Computed values

MoPd8Pt2 [P-1] | r²SCAN | V/N: 14.9 Å^3/atom
triclinic Zn₂HgTe₃ [P1], -1.2% uniaxial strain along [001] | r²SCAN | V/N: 27.7 Å^3/atom
orthorhombic BaGa₂Se₂Te₂ [Cccm] | r²SCAN | V/N: 33.1 Å^3/atom
orthorhombic WSbO₄ [Pnc2] | PET-OMAD-S (machine-learned potential) (remark: doubtful: it relaxed to a cell whose proportions differ from the given one's by over 8%) | V/N: 13.0 Å^3/atom
SrPtP [P-6m2] | PBEsol | V/N: 21.5 Å^3/atom
tetragonal Mn₅Fe₂Pt₇ [P4/mmm] | HSE06 (remark: not the ground state) | V/N: 15.1 Å^3/atom
CsRbH2Br4 [I422] | WC | V/N: 32.4 Å^3/atom
orthorhombic SrCdZn₂In [Imm2] | r²SCAN | V/N: 23.6 Å^3/atom
orthorhombic In₃Ga₄Sn₄ [Amm2] | r²SCAN | V/N: 24.1 Å^3/atom
FePt4 [I4/m] | PET-OMat-S (machine-learned potential) | V/N: 15.0 Å^3/atom
rhombohedral Ga₂B₂P₃Sb [R3m] | PBEsol | V/N: 17.3 Å^3/atom
orthorhombic Hf₂NbIn [Cmcm] | PET-OMat-S (machine-learned potential) | V/N: 20.9 Å^3/atom
cubic NaAg₃TiS₄ [P4̄3m] | PET-OMat-S (machine-learned potential) | V/N: 24.7 Å^3/atom
β-ZrSi, +2.25% uniaxial strain along [100] | HISS | V/N: 17.5 Å^3/atom; vs experiment: unstrained ZrSi (Cmcm): volume = 17.49 Å³/atom (diffraction)
Sc3Hf3FeTe2 [Amm2] | r²SCAN | V/N: 21.2 Å^3/atom
Sr0.5Ca0.5V3O7 [Pnma], random alloy | r2SCAN+U | V/N: 13.3 Å^3/atom
C6H6CeNO8S [P-1] | r2SCAN+rVV10 | V/N: 10.4 Å^3/atom; vs experiment: volume = 10.69 Å³/atom (293 K, diffraction)
tetragonal PrCu₂Sn₂ [P4/nmm] | r²SCAN | V/N: 21.1 Å^3/atom
orthorhombic BiSc₂IrO₈ [Cmmm] | r²SCAN | V/N: 12.2 Å^3/atom
tetragonal Cr₃WSb₈ [P422], -3.6% biaxial strain in the (110) plane | PET-OMat-S (machine-learned potential) | V/N: 19.6 Å^3/atom
orthorhombic TaNi₅ [Cmmm] | r2SCAN+rVV10 | V/N: 11.4 Å^3/atom
rhombohedral LiBi₂VO₆ [R3] | r²SCAN | V/N: 12.4 Å^3/atom
orthorhombic V₅Pt [Cmmm] | PBEsol | V/N: 13.2 Å^3/atom
Ba2GeSe4 [Ama2], -0.8% biaxial strain in the (001) plane | PBEsol | V/N: 31.0 Å^3/atom; vs experiment: unstrained Ba2GeSe4 (P21/m): volume = 30.72 Å³/atom (diffraction)
monoclinic CuMg₂Nb₂O₈ [C2/c] | r²SCAN | V/N: 11.1 Å^3/atom
triclinic SeAt [P1̄] | r2SCAN+rVV10 | V/N: 41.3 Å^3/atom
rhombohedral Cu₃Si₂ [R3̄m] | r²SCAN | V/N: 12.2 Å^3/atom
orthorhombic Li₃H₂F [Immm] | r²SCAN | V/N: 8.1 Å^3/atom
Mg2GeO4 [Fd-3m] | PBEsol | V/N: 10.1 Å^3/atom; vs experiment: volume = 10.01 Å³/atom (diffraction)
rhombohedral Mg₇CuO₈ [R3̄m], at 5 GPa | PBEsol | V/N: 9.1 Å^3/atom
monoclinic La₂Zr₂O₇ [P2₁] | PBEsol | V/N: 14.1 Å^3/atom; vs experiment: La2Zr2O7 (Fd-3m): volume = 14.35 Å³/atom (diffraction)
rhombohedral SrLaSbTe [R3m] | r2SCAN+rVV10 | V/N: 36.2 Å^3/atom